Simulation summary

Formula & Symmetry & Case & Functional & Remark & Result & lab value \\
\hline
LiMg$_{6}$NiO$_{8}$ & No. 123 & - & r²SCAN & - & net spin moment 0.00 μB/atom & - \\
zinc-blende boron phosphide & - & - & GGA-PBEsol & - & volume per atom 11.5 A^3/atom & volume = 11.68 Å³/atom (diffraction) \\
LaFeSi & No. 129 & double counting: fixed, kelvin: 600 & PBEsol+DMFT at 600 K with a fixed double counting & - & magnetic-ion contribution to the states at the poorer edge of the DMFT gap (0 if there is no gap or a wide band sets it) 0.0 % & - \\
MgHfB4 & Pmmm & neutral Mg-on-Hf antisite, 24-atom cell, from the pure elements & GGA-PBE & doubtful: it includes the strain energy of another functional's geometry & energy of formation 2.86 eV & - \\
copper silver selenide & No. 67 & - & HSE & - & volume per atom 24.4 A^3/atom & AgCuSe (Pmmn): volume = 17.57 Å³/atom (diffraction) \\
Y2CO & R-3m & - & GGA-PBEsol & - & PBEsol orientation-averaged coefficient of linear thermal expansion α at 300 K in the full quasiharmonic approximation 11.4 10⁻⁶/K; PBEsol percentage of the other modes' thermal expansion cancelled at 300 K by phonons that stiffen on expansion 0.0 %; mean αK_T from 300 to 1000 K (PBEsol) 4.80 MPa/K & - \\
PdIn & Pm-3m & - & r2SCAN, for the best-conducting or the mean polarisation & - & energy of the lowest-lying plasmon mode for the most conducting or the mean polarization 11.58 eV & - \\
B2 C2 Li1 Sc1 & P$\bar{6}$m2 & - & GGA-PBEsol & - & smallest principal value of the phonon-limited resistivity tensor at 300 K 8.49 μΩ-cm; ratio of the largest to the smallest principal resistivity 2.05; phonon-limited electrical resistivity at 77 K from the Ziman formula 0.20 μΩ-cm; temperature coefficient of the phonon-limited resistivity at 300 K 0.58 % per K; Drude scattering time τ at 300 K 24.2 fs; plasma frequency (PBEsol) 4.45 eV & - \\
DyMg4CuAg4 & P4mm & - & a learned potential, quasi-harmonic to first order, on a structure that the potential relaxed and DFT didn't & - & MLIP-predicted CLTE at T = 300 K, averaged over the three axes 20.6 10⁻⁶/K; MLIP-predicted mode-averaged Gruneisen parameter at T = 300 K 1.88; (∂P/∂T)_V at 300 K from a machine-learned interatomic potential 4.06 MPa/K; linear thermal expansion coefficient along the a axis at 300 K from a machine-learning potential 20.5 10⁻⁶/K; MLIP-predicted axial thermal expansion coefficient α$_{b}$ at 300 K 20.5 10⁻⁶/K; thermal expansion coefficient along the c axis at 300 K from a machine-learned potential 20.8 10⁻⁶/K & - \\
ScCoIr$_{2}$B$_{2}$ & No. 65 & - & r²SCAN & - & density 11.91 g/cm³; cohesive energy 6.54 eV/atom; total density of states (TDOS) at E$_{F}$ 0.24 per eV per atom & - \\
CdZrTeO$_{6}$ & No. 149 & temperature: 300 & Boltzmann equation in PET-OMAD (on a structure that the potential relaxed and DFT didn't) & - & cutoff MFP giving half of the total lattice thermal conductivity at 300 K by the BTE with a machine-learned force field 14.8 nm & - \\
B2 MgAu & - & - & r²SCAN & - & density of electronic states g(E) within roughly 0.2 eV on either side of the Fermi level 0.259 states/eV per atom; average Fermi velocity 13.65 10⁵ m/s; directionally averaged bare plasma frequency 8.968 eV; orientation-averaged ρλ product 8.900 10⁻¹⁶ Ω m² & - \\
WMoS$_{2}$Se$_{2}$ & No. 156 & - & PBE+D3(BJ) & - & hole effective mass m$_{h}$* harmonically averaged over directions 0.758 mₑ & - \\
CaNiAsH & No. 129 & - & PBEsol+DMFT at 600 K with a fixed double counting, paramagnetic & - & DMFT bandgap E$_{g}$ in the PM phase 0.0 eV; DMFT mass enhancement 1.2; linear specific-heat coefficient γ (DMFT, per f.u.) 4.8 mJ/(mol K²); largest DMFT instantaneous on-site magnetic moment (z component) 1.00 Bohr magnetons; largest long-time local moment (z component, paramagnetic DMFT) 0.1 Bohr magnetons & - \\
SrSmFeO$_{4}$ & No. 107 & - & r2SCAN+U & - & density 6.50 g/cm³; energy above the lowest-energy combination of other phases 34 meV atom⁻¹ & - \\
ordered In$_{0.5}$Ga$_{0.5}$N & No. 156 & - & LDA & - & volume per atom 13.2 A^3/atom & - \\
cubic yttrium oxyfluoride & No. 216 & temperature: 300, grain: 20 & r²SCAN & - & largest principal value of the r2SCAN BTE lattice thermal conductivity tensor at 300 K 13.76 W/(m·K); average LTC at 300 K excluding isotope scattering, from r2SCAN Boltzmann transport calculations 13.76 W/(m·K); fractional four-phonon contribution to the inverse lifetime of heat-carrying phonons at 300 K from Boltzmann transport theory at the r2SCAN level 5 %; Λ$_{50}$ at 300 K (phonon BTE, r2SCAN) 22.0 nm & - \\
ordered CuI$_{0.5}$Br$_{0.5}$ & No. 115 & - & r2SCAN+rVV10 & - & density 5.67 g/cm³; cohesive energy 3.03 eV/atom & - \\
Cu$_{3}$MnRu$_{4}$O$_{12}$ & No. 204 & - & r²SCAN & - & E$_{f}$ -1.06 eV/atom & - \\
Pd$_{2}$ZnAl & No. 123 & - & r²SCAN & - & bulk modulus B$_{0}$ 163 GPa & - \\
Ag$_{2}$MnCl$_{4}$ & No. 65 & - & HSE06+D3 & - & volume per atom 23.0 A^3/atom & - \\
TcAl$_{2}$ & No. 139 & compare: structure & RPBE against the same structure & - & RPBE energy above the lower-energy polymorph in the attempt's report 62 meV atom⁻¹ & - \\
ScIrSb & Pnma & - & r²SCAN & - & net spin moment 0.00 μB/atom & - \\
Ag$_{2}$InSn & No. 123 & - & LDA & - & calculated bandgap energy 0.00 eV & - \\